DFT results

wurtzite CdS, +2% biaxial strain in (10-10), no Poisson relaxation / PBEsol (remark: without LO-TO splitting) / highest-frequency Γ mode without LO–TO splitting 278 cm^-1 [expt.: CdS (F-43m): highest zone-centre phonon 246 cm⁻¹ (film, 4.1 nm, 100 K, in situ resonant Raman)]
LaScTaIr2 (I-4m2) / r2SCAN / resistivity × MFP, worst axis 25.3 ×10⁻¹⁶ Ω m²